Simulation summary

compound; symmetry; case; theory; luminescence energy of divalent manganese [eV]
O11 Sr1 Ta4; P6322, hexagonal; -; a hybrid's calculation of manganese's light (HSE06 ΔSCF on r²SCAN+U's structure, scaled to measurement); 2.097
Ca1 F5 Sb1; Cc, monoclinic; -; a hybrid's calculation of manganese's light (HSE06 ΔSCF on r²SCAN+U's structure, scaled to measurement); 2.125
ilmenite-type calcium metastannate; -; -; a hybrid's calculation of manganese's light (HSE06 ΔSCF on r²SCAN+U's structure, scaled to measurement); 2.25
wolframite-type MgWO4; P2/c; -; a hybrid's calculation of manganese's light (HSE06 ΔSCF on r²SCAN+U's structure, scaled to measurement); 1.782
Ca5 Ga6 O14; Cmc21, orthorhombic; -; a hybrid's calculation of manganese's light (HSE06 ΔSCF on r²SCAN+U's structure, scaled to measurement); 1.939
forsterite (dimagnesium silicate); Pnma, orthorhombic; -; a hybrid's calculation of manganese's light (HSE06 ΔSCF on r²SCAN+U's structure, scaled to measurement); 1.95
Mg6Zn5In2Sb2O18F2; I-4; ion: Mn2+; a hybrid's calculation of manganese's light (HSE06 ΔSCF on r²SCAN+U's structure, scaled to measurement); 2.6
Mg(BF4)F; C2/c; -; a hybrid's calculation of manganese's light (HSE06 ΔSCF on r²SCAN+U's structure, scaled to measurement); 2.073